Calculated properties

r2SCAN gives orthorhombic ScRhSi (Pnma) an ωp of 2.7 eV, a root mean square electron velocity on the Fermi surface of 0.36 ×10⁶ m/s, an ω_log of 21 meV, a coupling-weighted RMS phonon energy of 26 meV, an EPC constant λ × second moment of the phonon energy ⟨ω²⟩ of 190 meV² and a phonon energy ħω where cumulative λ(ω) reaches λ/2 of 21 meV.
PBEsol + spin-orbit coupling gives LuAu4 (I4/m) an ωp of 4.9 eV, a root mean square electron velocity on the Fermi surface of 0.78 ×10⁶ m/s, an ω_log of 9.1 meV, a coupling-weighted RMS phonon energy of 11 meV, an EPC constant λ × second moment of the phonon energy ⟨ω²⟩ of 25 meV² and a phonon energy ħω where cumulative λ(ω) reaches λ/2 of 9.2 meV.
PBEsol + spin-orbit coupling predicts that hexagonal ZrRe₂ (P6₃/mmc) has an ωp of 3.3 eV, a root mean square electron velocity on the Fermi surface of 0.27 ×10⁶ m/s, an electronic density of states N(EF) for both spin directions of 0.98 per eV per atom, a total e–ph coupling constant of 0.88, a transport electron-phonon coupling constant of 0.91 and a phonon energy ħω where cumulative λtr(ω) reaches λtr/2 of 15 meV. When it is measured, the electron–phonon coupling constant is 0.7 (hexagonal MgZn2-type C14 Laves phase, ceramic, by McMillan's formula, specific heat with McMillan formula).
PBEsol predicts that tetragonal Nb₅Pd₄As₄ (I4/m) has a Drude plasma frequency in the a direction of 2.4 eV and a c-axis plasma frequency of 2.6 eV.
r2SCAN gives tetragonal BaPd₂P₂ (P4/mmm) an ωp of 4.5 eV, a root mean square electron velocity on the Fermi surface of 0.90 ×10⁶ m/s, an electronic density of states N(EF) for both spin directions of 0.20 per eV per atom, a total e–ph coupling constant of 0.33, a transport electron-phonon coupling constant of 0.31 and a phonon energy ħω where cumulative λtr(ω) reaches λtr/2 of 12 meV.
r2SCAN gives tetragonal Sr₂Pd₃CuGe₄ (P4̄m2) a Drude plasma frequency in the a direction of 5.0 eV and a c-axis plasma frequency of 4.7 eV.
r2SCAN gives tetragonal CaMg₂Au₄ (I4/mmm) a Drude plasma frequency in the a direction of 5.6 eV and a c-axis plasma frequency of 5.1 eV.
r2SCAN predicts that orthorhombic TiAs₂ (Pnnm) has an ωp of 1.7 eV, a root mean square electron velocity on the Fermi surface of 0.35 ×10⁶ m/s, an ω_log of 20 meV, a coupling-weighted RMS phonon energy of 24 meV, an EPC constant λ × second moment of the phonon energy ⟨ω²⟩ of 110 meV² and a phonon energy ħω where cumulative λ(ω) reaches λ/2 of 20 meV.
r2SCAN predicts that tetragonal Tm₂Cu₂In (P4/mbm) has an ωp of 4.1 eV, a root mean square electron velocity on the Fermi surface of 0.40 ×10⁶ m/s, an ω_log of 10 meV, a coupling-weighted RMS phonon energy of 12 meV, an EPC constant λ × second moment of the phonon energy ⟨ω²⟩ of 84 meV² and a phonon energy ħω where cumulative λ(ω) reaches λ/2 of 10 meV.
r2SCAN predicts that monoclinic Ti₄Ge₃Si (P2₁/m) has an ωp of 2.0 eV, a root mean square electron velocity on the Fermi surface of 0.35 ×10⁶ m/s, an ω_log of 24 meV, a coupling-weighted RMS phonon energy of 28 meV, an EPC constant λ × second moment of the phonon energy ⟨ω²⟩ of 90 meV² and a phonon energy ħω where cumulative λ(ω) reaches λ/2 of 26 meV.
r2SCAN predicts that tetragonal LaMgZn₂In (I4̄m2) has a Drude plasma frequency in the a direction of 4.5 eV and a c-axis plasma frequency of 4.6 eV.